DFT results

We ran AM05 on chromium monoboride (CrB) [Cmcm] and found that its spin moment at the Cr site is 0.00 μB.
When chromium(II) fluoride (CrF2) [P21/c] is calculated with optB86b-vdW, the spin moment at the Cr site is 3.06 μB. When CrF2 (P21/c) is measured, the ordered moment is 3.6 μB (for Cr, give or take 0.2, at 1.9 K, by neutron diffraction, on a powder).
When ZnCr2O4 [Fd-3m] is calculated with vdW-DF2, the spin moment at the Cr site is 2.38 μB.